## LaCo₄B₄(110) surface in P4₂/n, terminated by a half-occupied layer of La, with B beneath
DFT-r2SCAN results
workfunction: 2.13 eV

## CaIr₂RhAl₄(10-10) surface in R-3m, film 3.6 angstroms in thickness
DFT-r2SCAN results
workfunction: 3.93 eV

## ThRhGa(0001) surface in P-62m, Th₃Rh-terminated, with Rh₂Ga₃ beneath
DFT-r2SCAN results
workfunction: 3.37 eV

## HfSn₂S₆, Ga substituting for Sn (Ga_{Sn}) in a sheet, substitution level 1/8
DFT-PBEsol results
workfunction: 6.79 eV

## La₂Pd₂In(110) surface in P4/mbm, Pd-terminated, with La₂Pd₂ beneath
DFT-r2SCAN results
workfunction: 3.81 eV

## Sc2RuAu in Fm-3m, (111) surface
DFT-r2SCAN results
workfunction: 3.57 eV

## AuIn(10-10) surface in P6₃/mmc, film 3.7 angstroms in thickness
DFT (LDA) results
workfunction: 4.19 eV

## Ti3Te4 in C2/m, (20-1) surface, ending in Te over Te and Ti
r2SCAN+rVV10 results
workfunction: 4.43 eV

## Mg₃YZn₃(0001) surface in P6₃/m, film 6.8 angstroms in thickness
DFT-r2SCAN results
workfunction: 3.84 eV

## CoIn3 in P42/mnm, (100) surface, ending in half a plane of In over CoIn2
DFT-r2SCAN results
workfunction: 4.21 eV

## CdMo₆S₈(10-11) surface in R-3, terminated by a half-occupied layer of Cd, with S beneath
DFT-r2SCAN results
workfunction: 5.14 eV

## Tb₅S₇(101) surface in C2/m, S-terminated, with S, S and Tb beneath
DFT-r2SCAN results
workfunction: 3.87 eV

## HfTaGaC in P-3m1, (11-20) surface, 7.9 Å film
HSE12s results
workfunction: 3.43 eV

## BaRh₂Ga₂(101) surface in Fddd
DFT-r2SCAN results
workfunction: 3.54 eV

## YGe₂(111) surface in Cmcm, terminated by a half-occupied layer of Ge, with Ge beneath
DFT-r2SCAN results
workfunction: 3.78 eV

## Rh₆GaAl₅(021) surface in Cmmm, terminated by a half-occupied layer of Ga, with Rh beneath
DFT-r2SCAN results
workfunction: 4.55 eV

## 1T-TiTe₂, two-dimensional (2D) nanosheet, 2-layer stack
r2SCAN+rVV10 results
workfunction: 5.00 eV
observed: TiTe2 (1T-CdI2 type, P-3m1): work function 5.5 eV ((001) face, very-low-energy electron diffraction)

## HfPo(11-20) surface in P6₃/mmc, film 7.4 angstroms in thickness
DFT-HSE06 results
workfunction: 3.61 eV

## MgHfBi, film, in (100) orientation,, ~11 Å slab cut parallel to the {110} planes of the tetragonal parent structure
DFT (LDA) results
workfunction: 3.80 eV

## TaRu₃(10-11) surface in P-6m2, Ru-terminated, with Ru and Ru beneath
DFT-r2SCAN results
workfunction: 4.89 eV

## Tm₂Al₃Si₂(11-2) surface in C2/m, Si-terminated, with Tm₂Al₃ beneath
DFT-r2SCAN results
workfunction: 3.92 eV

## rhombohedral LaNiO₃(11-20) surface, film 10.8 angstroms in thickness
AM05 results
workfunction: 5.20 eV

## Re₄Al₃(001) surface in I4/mmm
DFT-r2SCAN results
workfunction: 2.66 eV

## Ti₆MnRu₅(001) surface in Immm, nonmagnetic calculation
DFT-r2SCAN results
workfunction: 4.51 eV